Calculated properties

With r2SCAN+rVV10 shifted to the HSE06 gap, we obtain for Ag<sub>3</sub>Ru(NH<sub>3</sub>)<sub>6</sub>(CN)<sub>6</sub>·2H<sub>2</sub>O (space group P-1) a refractive index extrapolated to infinite wavelength of 1.72, an optical dielectric constant of 2.96, a RI at 589 nm of 1.75, a long-wavelength refractive-index anisotropy of 0.091, a birefringence Δn at 589 nm of 0.083 and a photon energy at which the direct absorption coefficient reaches 1 μm⁻¹ of 4.69 eV. Calculations on BiCrF5 (space group C2/c) with r2SCAN+U yield an energy above the convex hull of 136 meV atom⁻¹, a calculated density of 5.13 g/cm^3 and a formation energy E<sub>f</sub> calculated with spin–orbit coupling (SOC) of -2.521 eV atom⁻¹. Calculations on rock salt GaAs with r2SCAN+SOC yield a cell volume per atom of 18.9 Å3/atom. In the lab, GaAs (F-43m) shows a volume of 22.59 Å³/atom (diffraction). Calculations on Al on Zr's site in amorphous ZrO2 with HSE06 hybrid DFT (remark: this method failed its lab check; a learned potential made the glass) yield a σ of ε(0/-1) − E<sub>VBM</sub> over sites of 0.22 eV. Calculations on TaNbCN (space group Cm) with BLYP (remark: doubtful: it includes the strain energy of another functional's geometry) yield a relative energy vs. C2/m ordering of -0.460 meV atom⁻¹. With GGA-PBEsol, we obtain for SrCa<sub>2</sub>Zn<sub>2</sub>Ga<sub>2</sub>(11-20) (space group R-3m) (11.2 Å film) a N(E) within ~0.2 eV of E<sub>F</sub> of 0.567 states/eV per atom. With r2SCAN with spin–orbit coupling, we obtain for p-type carriers in Bi<sub>2</sub>ZnF<sub>8</sub> (space group C2/m) a thermopower S with 1e+18 carriers/cm³ at 900 K of 784 μV K⁻¹, a thermopower S with 1e+19 carriers/cm³ at 900 K of 586 μV K⁻¹, a thermopower S with 1e+20 carriers/cm³ at 900 K of 388 μV K⁻¹ and a thermopower S with 1e+21 carriers/cm³ at 900 K of 199 μV K⁻¹. Calculations on Ca<sub>2</sub>MnPaO<sub>6</sub> (space group P2<sub>1</sub>/c) with r2SCAN+U yield a Néel point of 5.5 K, a mean-field critical temperature of 8.7 K, a Weiss temperature of -5.8 K, an energy span of the magnon dispersion of 1.5 meV and a maximum magnon velocity of 0.78 km/s. With r2SCAN meta-GGA, we obtain for Ti2Sn (space group P63/mmc) an imaginary part of the interband dielectric function at 0.5 eV of 80, an imaginary part of the interband dielectric function at 0.75 eV of 46, an imaginary part of the interband dielectric function at 1 eV of 36, an imaginary part of the interband dielectric function at 1.25 eV of 33, an imaginary part of the interband dielectric function at 1.5 eV of 24 and an imaginary part of the interband dielectric function at 2 eV of 22. With r2SCAN+rVV10, we obtain for MnRhTe<sub>4</sub> (space group P2/m) a calculated fundamental gap including spin–orbit effects of 0.00 eV. Calculations on La<sub>2</sub>AgGa<sub>3</sub> (space group Fmmm) with r2SCAN meta-GGA yield a stiffness coefficient c<sub>11</sub> of 73.0 GPa, a stiffness coefficient c<sub>12</sub> of 49.5 GPa, a stiffness coefficient c<sub>13</sub> of 53.1 GPa, a stiffness coefficient c<sub>22</sub> of 145 GPa, a stiffness coefficient c<sub>23</sub> of 38.8 GPa and a stiffness coefficient c<sub>33</sub> of 142 GPa. With r2SCAN meta-GGA, we obtain for Mn<sub>2</sub>CoRh<sub>9</sub> (space group P4/mmm) a Co quadrupolar coupling constant C<sub>Q</sub> (absolute value) of 35.2 MHz and a Co NQR frequency ν<sub>NQR</sub> (highest line) of 7.54 MHz. Calculations on a C<sub>i</sub> center in amorphous La<sub>20</sub>Al<sub>20</sub>O<sub>60</sub> (at.%) (mean over sites) with HSE06 hybrid DFT (remark: this method missed its lab check; a learned potential made the glass) yield an E<sub>t</sub> − E<sub>V</sub>, vertical transition +3 → +4 of 0.79 eV, a vertical charge transition level below the CBM, charge +3 to +4 of 4.48 eV, an E<sub>t</sub> − E<sub>V</sub>, vertical transition +3 → +2 of 4.73 eV, a vertical charge transition level below the CBM, charge +3 to +2 of 0.53 eV, an E<sub>t</sub> − E<sub>V</sub>, vertical transition +2 → +1 of 4.93 eV and a vertical charge transition level below the CBM, charge +2 to +1 of 0.33 eV. With r2SCAN meta-GGA, we obtain for SrRhAl<sub>4</sub>Si<sub>2</sub> (space group P4/mmm) a formation energy from the elements of -0.58 eV atom⁻¹. With DD-r2SCANH, we obtain for ordered KTa<sub>0.5</sub>Nb<sub>0.5</sub>O<sub>3</sub> (space group Cm) (-1% uniaxial strain along [001]) a calculated bandgap energy of 4.19 eV. As measured, unstrained KTa0.5Nb0.5O3 (alloy) has a band gap of 3.6 eV. With r2SCAN meta-GGA, we obtain for Fr2WOCl5 (space group I4mm) (+1% biaxial strain in the (001) plane) a lattice parameter a of 7.321 Å, a calculated density of 4.777 g/cm^3 and a mean nearest-neighbor separation of 2.545 Å. With GGA-PBEsol, we obtain for Hg2TlAlCl4 (space group Cm) a calculated bandgap energy of 1.20 eV. Calculations on ordered RbAuSe<sub>1.5</sub>S<sub>0.5</sub> (space group Amm2) with r2SCAN meta-GGA yield a min. optical phonon freq. at Γ (imag. as negative) of 25.05 cm-1. With r2SCAN+rVV10, we obtain for NiGa<sub>2</sub>Sb<sub>3</sub> (space group P3m1) a cell volume per atom of 24.4 Å3/atom. Calculations on Y3Si (space group Pnma) with r2SCAN meta-GGA (remark: metallic, and in good metals electrons carry most of the heat) yield a K/μ of 1.58, a longitudinal speed of sound of 4.95 km/s, a transverse sound velocity of 2.90 km/s, an average elastic wave velocity v<sub>m</sub> of 3.21 km/s, a θ<sub>D</sub> of 315 K and a glass limit of κ<sub>lat</sub> of 0.65 W/m·K. Calculations on Bi7O5F11 (space group C2) with vdW-DF-cx yield a formation energy from the elements of -2.11 eV atom⁻¹. With r2SCAN+U and HSE06, we obtain for Co<sub>3</sub>Sb<sub>4</sub>O<sub>6</sub>F<sub>6</sub> (space group R3) a maximum longitudinal piezoelectric stress coefficient of 0.62 C/m², a max. longitudinal piezo coefficient d of 12.7 pC/N, a maximum shear piezoelectric charge constant of 22.8 pC/N, an absolute value of the hydrostatic piezoelectric modulus d<sub>h</sub> of 0.5 pC/N, a max. longitudinal piezo voltage constant g of 111 mV m/N and a largest squared electromechanical coupling coefficient for thickness vibration of 3.5 %. Calculations on La<sub>2</sub>Ru<sub>3</sub>RhGe<sub>4</sub> (space group P-4m2) with r2SCAN meta-GGA yield an imaginary part of the interband dielectric function at 0.5 eV of 30, an imaginary part of the interband dielectric function at 0.75 eV of 28, an imaginary part of the interband dielectric function at 1 eV of 20, an imaginary part of the interband dielectric function at 1.25 eV of 16, an imaginary part of the interband dielectric function at 1.5 eV of 16 and an imaginary part of the interband dielectric function at 2 eV of 17. With r2SCAN meta-GGA, we obtain for Ni<sub>12</sub>Sn<sub>3</sub>Sb (space group P4/mmm) a L* (CIELAB colour) of 83, a CIELAB red-green coordinate a* of 0.00, a color parameter b* of 13 and a C*<sub>ab</sub> of 13.